When cadmium beryllium oxide (CdBeO2) (Pna21, #33) is calculated with r²SCAN+rVV10, the electron DOS mass is 0.34 mₑ, the electron effective mass in the lightest direction is 0.31 mₑ, the electron effective mass in the heaviest direction is 0.38 mₑ, the energy separation to the next conduction band at the CBM is 3.42 eV, the hole density-of-states effective mass is 4.16 mₑ and the effective hole mass mh* along the direction of smallest mass is 0.96 mₑ.
When AuCrO2 (R-3m) is calculated with GGA-PBEsol, the ρ is 10.09 g/cc.
We ran GGA-PBE on B2 LaTe and found that its ρ is 7.23 g/cc, its decomposition energy ΔEd (compound minus competing phases) is 126 meV atom⁻¹, its crystal binding energy relative to isolated atoms is 4.79 eV atom⁻¹ and its total DOS at the Fermi energy is 0.72 per eV per atom. Experimentally, LaTe (cubic, Fm-3m) has a density of 6.68 g/cm³ (theoretical density).
When NaRuTeO6 (P2/c, #13) is calculated with r²SCAN+rVV10, the calculated minimum vertical gap between the valence and conduction bands is 1.23 eV.
We ran r²SCAN on D019 Ti3In (P63/mmc) and found that its V/N is 18.0 Å³ per atom.
When Sc4N3S (R-3m, #166) is calculated with phonons alone in PBEsol, at 300 K, the electron mean free path λ (300 K) is 15.9 nm.
We ran AM05 on tetragonal rutile SnO2 ([001] axis strained by +1%, remaining dimensions unchanged) (remark: without LO-TO splitting) and found that its ω_max(Γ) is 710 1/cm. Experimentally, unstrained SnO2 (rutile (cassiterite), P42/mnm) has a highest zone-centre phonon of 773 cm⁻¹ (Raman).
When lead gallium sulfide (PbGa2S4) (Cccm, #66) (temperature: 300) is calculated with r²SCAN, the proportion of heat-carrying phonon scattering due to four-phonon interactions in an r2SCAN BTE calculation at room temperature is 24 % and the phonon MFP at 50% of cumulative κL at room temperature from the Boltzmann transport equation with r2SCAN is 4.7 nm.